DFT results

In experiments on RuO2 (P42/mnm), the Sommerfeld coefficient is 5.13 mJ/(mol K²) (from 1.1 to 10 K, from the heat capacity, on a single crystal). In experiments on RuO2 (phase not stated), the band gap is 0 eV (metallic, no gap). With PBEsol+DMFT at 600 K, paramagnetic, we obtain for pyrite-type RuO2 a mass renormalisation factor within DMFT of 1.7, a Sommerfeld constant per formula unit calculated within DMFT of 9.4 mJ/(mol K²), a highest DMFT-calculated instantaneous local moment along the quantization axis of 1.69 Bohr magnetons, a largest persistent on-site moment along one axis in the paramagnetic DMFT solution of 0.6 Bohr magnetons and a band gap of the paramagnetic state from DMFT of 0.0 eV.